When SrCaNi8Sn4 (I422) is calculated with r2SCAN, the E_hull is 10 meV atom⁻¹, the cohesive energy (E_coh) is 4.17 eV per atom, the density of states at the Fermi energy is 0.63 per eV per atom, the unenhanced Sommerfeld coefficient γ is 20.7 mJ/(mol K²), the mass per unit volume is 7.66 g/cm³ and the heat of formation with spin-orbit effects included is -0.300 eV per atom. We ran PBEsol+DMFT on Hf2ZrCr3N6 (P-62m, hexagonal) and found that its γ is 22.07 mJ/(mol K²). We ran r2SCAN on Mg6Rh5Pt (Immm, orthorhombic) and found that its E_hull is 0.0 meV atom⁻¹, its cohesive energy (E_coh) is 4.15 eV per atom, its density of states at the Fermi energy is 0.40 per eV per atom, its unenhanced Sommerfeld coefficient γ is 11.4 mJ/(mol K²), its mass per unit volume is 7.99 g/cm³ and its heat of formation with spin-orbit effects included is -0.548 eV per atom. We ran PBEsol+DMFT on MoAu2Cu (P4mm, tetragonal) and found that its γ is 6.788 mJ/(mol K²). When HfTiAl4 (F-43m) is calculated with r2SCAN, the E_hull is 47 meV atom⁻¹, the cohesive energy (E_coh) is 4.68 eV per atom, the density of states at the Fermi energy is 0.21 per eV per atom, the unenhanced Sommerfeld coefficient γ is 2.94 mJ/(mol K²), the mass per unit volume is 5.61 g/cm³ and the heat of formation with spin-orbit effects included is -0.444 eV per atom. We ran PBEsol+DMFT on NbS2 (R3m) and found that its γ is 5.034 mJ/(mol K²). As measured, NbS2 (phase not stated) has a Sommerfeld coefficient of 10.71 mJ/(mol K²). When fcc Ru is calculated with PET-OMAD-S (machine-learned potential), the orientation-averaged linear thermal expansion coefficient αL(300 K) is 7.348 10⁻⁶/K, the overall Grueneisen parameter (T = 300 K) is 2.471, the heat capacity at room temperature under constant pressure is 23.87 J/(mol K) and the S(298.15 K) is 30.24 J/(mol K). Experimentally, Ru (P63/mmc) has a linear thermal expansion coefficient of 6.4 10⁻⁶/K (polycrystal, 298 K, CRC Handbook value). Experimentally, Ru (close-packed hexagonal, P63/mmc) has a standard entropy of 6.82 cal/(mol K). Experimentally, Ru (hcp, P63/mmc) has a heat capacity of 25 J/(mol K) (293 K). When TiAu4Zn3 (P4/mmm) is calculated with PBEsol+DMFT, the γ is 11.288 mJ/(mol K²). When RuPt (P4/mmm, tetragonal) (shear strain of +3.38% between the [001] and [100] directions) is calculated with PBEsol+DMFT, the γ is 7.726 mJ/(mol K²). We ran r2SCAN on FeRhPt2 (Cmmm, orthorhombic) and found that its E_hull is 39 meV atom⁻¹, its cohesive energy (E_coh) is 5.60 eV per atom, its density of states at the Fermi energy is 0.83 per eV per atom, its unenhanced Sommerfeld coefficient γ is 7.80 mJ/(mol K²), its mass per unit volume is 15.94 g/cm³ and its heat of formation with spin-orbit effects included is -0.222 eV per atom. When WRhB (Cmcm, orthorhombic) is calculated with r2SCAN, the E_hull is 90 meV atom⁻¹, the cohesive energy (E_coh) is 6.80 eV per atom, the density of states at the Fermi energy is 0.56 per eV per atom, the unenhanced Sommerfeld coefficient γ is 3.96 mJ/(mol K²), the mass per unit volume is 14.23 g/cm³ and the heat of formation with spin-orbit effects included is -0.250 eV per atom. When La2Ag3AuSn4 (P-4m2, tetragonal) is calculated with r2SCAN, the E_hull is 30 meV atom⁻¹, the cohesive energy (E_coh) is 3.79 eV per atom, the density of states at the Fermi energy is 0.42 per eV per atom, the unenhanced Sommerfeld coefficient γ is 9.9 mJ/(mol K²), the mass per unit volume is 8.60 g/cm³ and the heat of formation with spin-orbit effects included is -0.499 eV per atom. When Zr4CuAu (P4/mmm, tetragonal) is calculated with r2SCAN, the E_hull is 17 meV atom⁻¹, the cohesive energy (E_coh) is 5.30 eV per atom, the density of states at the Fermi energy is 0.58 per eV per atom, the unenhanced Sommerfeld coefficient γ is 8.22 mJ/(mol K²), the mass per unit volume is 8.55 g/cm³ and the heat of formation with spin-orbit effects included is -0.298 eV per atom. We ran r2SCAN, quasi-harmonic to first order, at constant pressure, with the electrons' part, if any on TaW3 (Immm) and found that its constant-pressure heat capacity Cp at room temperature computed with the r2SCAN functional is 96.4 J/(mol K). When amorphous In0.56Si0.25Sn0.11Zn0.08Ox is calculated with r2SCAN+rVV10 (remark: a learned potential made the glass), the vibrational contribution to the entropy at room temperature is 2.41 k_B per atom and the zero point energy EZP is 73.3 meV atom⁻¹. We ran r2SCAN on NaPdNp2Se4 (Cmcm) and found that its E_hull is 53 meV atom⁻¹, its cohesive energy (E_coh) is 4.51 eV per atom, its density of states at the Fermi energy is 0.43 per eV per atom, its unenhanced Sommerfeld coefficient γ is 8.00 mJ/(mol K²), its mass per unit volume is 7.43 g/cm³ and its heat of formation with spin-orbit effects included is -1.470 eV per atom.